Calculated properties

At the r2SCAN meta-GGA level, Mn3Fe4Co in P4/nmm shows a volume per atom of 12.6 A^3/atom. According to LAK, LiAg2Al in Fm-3m has a volume per atom of 16.6 A^3/atom. In experiments on it, the volume is 15.74 Å³/atom (diffraction).